First-principles data

## BaAlGeH (space group P3m1)
PBEsol results
volume: 20.7 Å³ per atom
experiment: volume 21.32 Å³/atom (300 K, diffraction)

## L10 AuCu (space group P4/mmm, no. 123)
PBEsol results
volume: 14.2 Å³ per atom
experiment: volume 14.39 Å³/atom (diffraction)

## CaLiSb (space group P63mc, no. 186)
r2SCAN results
volume: 24.7 Å³ per atom

## N2NaSb (space group I-42d, no. 122)
r2SCAN results
volume: 15.4 Å³ per atom